Rubidium's first ionization energy is 4.18 eV. What is the first ionization energy of strontium? It is 5.69 eV. For yttrium, the first ionization energy is 6.22 eV. The first ionization energy of zirconium is 6.63 eV.